We ran HSE on Mg4Sc4ZnCu (space group Cmmm) and found that its cell volume per atom is 21.2 Å3/atom. When V2CGa (space group P63/mmc) is calculated with LDA, the cell volume per atom is 11.3 Å3/atom. We ran r²SCAN on Lu5Tl3 (space group P63/mcm) and found that its cell volume per atom is 26.8 Å3/atom. When Sc5Pt2Ga5 (space group C2/m) is calculated with r²SCAN, the cell volume per atom is 18.4 Å3/atom. We ran r2SCAN+rVV10 on ScCuIn (space group F-43m) and found that its cell volume per atom is 20.2 Å3/atom. When CoGeF6 (space group R-3) is calculated with r2SCAN+U, the cell volume per atom is 11.9 Å3/atom. We ran PET-MAD-S 1.6+D3(BJ) (machine-learned potential) on CdF2 (space group Pnma) and found that its cell volume per atom is 11.8 Å3/atom. As measured, CdF2 (Fm-3m) has a volume of 13.03 Å³/atom (diffraction). We ran HSE on SbGa2Al3As6 (space group P3m1) and found that its cell volume per atom is 24.5 Å3/atom.